Within HSE06+D3, Sr2SeI2 in R-3m (on the lattice of Sr2TeI2) is found to have an elastic constant C33 of 5.42 GPa, an elastic constant C44 of 2.38 GPa and a Poisson's ratio (Hill average) of 0.178.

Within rVV10, MoW3S6Se2 in #156 is found to have an elastic constant C33 of 57.02 GPa, an elastic constant C44 of 14.10 GPa and a Poisson's ratio (Hill average) of 0.235.

SrY2F8 in P4/mmm was studied in r²SCAN, where its elastic constant C33 equals 107.9 GPa, its elastic constant C44 equals 31.23 GPa, its Poisson's ratio (Hill average) equals 0.266, its longitudinal speed of sound in a polycrystal equals 5.567 km/s, its transverse speed of sound in a polycrystal equals 3.145 km/s and its elastic Debye temperature equals 418.4 K.

rocksalt europium telluride in #225 was studied in r²SCAN, where its elastic constant C33 equals 96.1 GPa.

L12 Rh3Zr was studied in LAK, where its elastic constant C33 equals 291 GPa, its elastic constant C44 equals 131 GPa and its elastic constant C66 equals 131 GPa.

Bi3Mg4K in #123 was studied in PBEsol, where its elastic constant C33 equals 36.83 GPa, its elastic constant C44 equals 2.72 GPa and its Poisson's ratio (Hill average) equals 0.337.

ZnSc2YN in #123 was studied in HSE06, where its elastic constant C33 equals 221.6 GPa, its elastic constant C44 equals 77.32 GPa, its Poisson's ratio (Hill average) equals 0.199, its longitudinal speed of sound in a polycrystal equals 6.686 km/s, its transverse speed of sound in a polycrystal equals 4.099 km/s and its elastic Debye temperature equals 508.9 K.

Within rev-vdW-DF2, cubic cobalt(II,III) oxide is found to have an elastic constant C33 of 309 GPa, an elastic constant C44 of 90.0 GPa and an elastic constant C66 of 90.0 GPa.

Within r2SCAN0, CsSCN in Pnma is found to have an elastic constant C33 of 28.2 GPa, an elastic constant C44 of 2.3 GPa and an elastic constant C66 of 3.2 GPa.

When LuPO4 (I41/amd) is measured, the C33 is 382 GPa (Brillouin scattering), the C44 is 84.6 GPa (Brillouin scattering) and the C66 is 21.7 GPa (Brillouin scattering). Within optB86b-vdW, zircon-type LuPO4 in I41/amd is found to have an elastic constant C33 of 376 GPa, an elastic constant C44 of 82.1 GPa and an elastic constant C66 of 22.2 GPa.

Within OFR2, C14 Cr2Ti is found to have an elastic constant C33 of 317 GPa, an elastic constant C44 of 62.5 GPa and an elastic constant C66 of 95.0 GPa.

Within LAK, K2Hg(CN)4 in Fd-3m is found to have an elastic constant C33 of 26.0 GPa, an elastic constant C44 of 2.0 GPa and an elastic constant C66 of 2.0 GPa.

Ga4Pd2Sc in #166 was studied in r²SCAN, where its elastic constant C33 equals 160.5 GPa, its elastic constant C44 equals 27.21 GPa, its Poisson's ratio (Hill average) equals 0.361, its longitudinal speed of sound in a polycrystal equals 4.569 km/s, its transverse speed of sound in a polycrystal equals 2.133 km/s and its elastic Debye temperature equals 280.0 K.

RuW4Ta5 in #123 was studied in PBEsol, where its elastic constant C33 equals 432.4 GPa, its elastic constant C44 equals 86.69 GPa, its Poisson's ratio (Hill average) equals 0.337, its longitudinal speed of sound in a polycrystal equals 4.739 km/s, its transverse speed of sound in a polycrystal equals 2.348 km/s and its elastic Debye temperature equals 309.4 K.

Within PBE0, MnWO4 in P2/c is found to have an elastic constant C33 of 270 GPa, an elastic constant C44 of 61.5 GPa and an elastic constant C66 of 25.0 GPa.

Within PBEsol, ScRuGa in P-62m is found to have an elastic constant C33 of 208.2 GPa, an elastic constant C44 of 65.96 GPa, a Poisson's ratio (Hill average) of 0.324, a longitudinal speed of sound in a polycrystal of 5.542 km/s, a transverse speed of sound in a polycrystal of 2.829 km/s and an elastic Debye temperature of 375.6 K.

PtNbS2Se2 in #164 was studied in rVV10, where its elastic constant C33 equals 40.84 GPa, its elastic constant C44 equals 13.32 GPa and its Poisson's ratio (Hill average) equals 0.272.

LuYSb in #129 was studied in PBEsol, where its elastic constant C33 equals 154.3 GPa, its elastic constant C44 equals 36.02 GPa, its Poisson's ratio (Hill average) equals 0.255, its longitudinal speed of sound in a polycrystal equals 3.925 km/s, its transverse speed of sound in a polycrystal equals 2.250 km/s and its elastic Debye temperature equals 250.3 K.

Ir4ScY3 in #123 was studied in PBEsol, where its elastic constant C33 equals 236.6 GPa, its elastic constant C44 equals 64.81 GPa, its Poisson's ratio (Hill average) equals 0.322, its longitudinal speed of sound in a polycrystal equals 4.405 km/s, its transverse speed of sound in a polycrystal equals 2.257 km/s and its elastic Debye temperature equals 284.4 K.

Within optB86b-vdW, terbium tetraboride (TbB4) in #127 is found to have an elastic constant C33 of 439 GPa, an elastic constant C44 of 116 GPa and an elastic constant C66 of 133 GPa.

Within optB88-vdW, molybdenum oxytetrachloride (MoOCl4) in #79 is found to have an elastic constant C33 of 58.93 GPa, an elastic constant C44 of 12.72 GPa and a Poisson's ratio (Hill average) of 0.232.

half-Heusler titanium nickel tin in #216 was studied in BEEF-vdW, where its elastic constant C33 equals 209 GPa, its elastic constant C44 equals 63.2 GPa and its elastic constant C66 equals 63.2 GPa.

AlB2-type YB2 in P6/mmm was studied in r²SCAN, where its elastic constant C33 equals 355.3 GPa, its elastic constant C44 equals 167.1 GPa, its Poisson's ratio (Hill average) equals 0.142, its longitudinal speed of sound in a polycrystal equals 8.647 km/s, its transverse speed of sound in a polycrystal equals 5.583 km/s and its elastic Debye temperature equals 793.7 K.

Within vdW-DF2, manganese tetraboride (MnB4) in #14 is found to have an elastic constant C33 of 474 GPa, an elastic constant C44 of 210 GPa and an elastic constant C66 of 199 GPa.